Computed values

According to LDA, BeZn2Te3 (P3m1) (external pressure of 0.5 GPa) (remark: doubtful: the result may owe much to the strain of another method's geometry) has a calculated Eg of 1.57 eV.
According to HSE06, La3BeSbS7 (P6_3) has a calculated Eg of 2.15 eV.
According to HSE06, CuGa2S4 (P-42m) has a calculated Eg of 0.00 eV.
At the HSE06 level, Hf2NiPdSn2 (Pm) shows a calculated Eg of 0.29 eV.
According to HSE06, As4S3 (P2_13) has a calculated Eg of 3.21 eV.
According to HSE06, Tl3Ho2PuS6 (C2/m) (remark: 4f levels left out) has a calculated Eg of 2.23 eV.
According to HSE06, the (110) surface of Ta3MoSi2 (Fmm2) (8.7 Å film) has a calculated Eg of 0.00 eV.
According to HSE06, LaPtPO (P4/nmm) has a calculated Eg of 0.00 eV.
According to r2SCAN, Pd5Sb (Cmmm) has a calculated Eg of 0.00 eV.
At the HSE06 level, CsPaSb2 (R-3m) shows a calculated Eg of 1.41 eV.
According to r2SCAN, CaNiSi (P4/nmm) has a calculated Eg of 0.00 eV.
At the HSE06 level, AlVO3 (P1) shows a calculated Eg of 2.16 eV.
According to optB86b-vdW, CaLaAuCd (F-43m) has a calculated Eg of 0.00 eV.
At the r2SCAN+rVV10 level, BaSr3Pd (Pmn2_1) shows a calculated Eg of 0.00 eV.
At the HSE06 level, Fr2KI3 (P-3m1) shows a calculated Eg of 4.51 eV.
According to HSE06, Sn2Ge2SeS5 (P2_1) has a calculated Eg of 2.13 eV.
According to r2SCAN, FeRh14Zn (Amm2) has a calculated Eg of 0.00 eV.
According to G0W0 with spin-orbit coupling, ZnIn2SnP4 (I-42m) has a calculated Eg of 1.51 eV.
According to r2SCAN+rVV10, scheelite-type ScVO4 (I4_1/a) ((001) plane strained biaxially by +1.5%) has a calculated Eg of 2.74 eV. When unstrained ScVO4 (I41/amd) is measured, the optical gap is 3.49 eV (77 K, lowest band of the luminescence excitation spectrum).
According to HSE06, an Au(0001) slab (R-3m) (d_slab = 14.3 Å) has a calculated Eg of 0.00 eV. In experiments on bulk Au (phase not stated), the band gap is 0 eV (a metal, no gap).
At the LDA level, SiO2 (Fd-3m) (+3% uniaxial strain along [111]) shows a calculated Eg of 5.13 eV. When unstrained SiO2 (quartz, P3121) is measured, the band gap is 9.0 eV (approximate).
According to HSE06, AuAsO4 (C2/c) has a calculated Eg of 3.65 eV.
According to HSE06, AgIn3Sn2S8 (R3m) has a calculated Eg of 0.20 eV.
According to r2SCAN+rVV10, CuZn2(BC4N4)3(CN)4 (Cm) (without spin polarization) has a calculated Eg of 2.81 eV.